Reported measurements

compound, source, cell volume V [Å³]
"Ta5Si3 (W5Si3 type (D8m), I4/mcm, 32 atoms per cell)", measured, 491.2
"C3H2O (P-1, 48 atoms per cell, diffraction)", measured, 535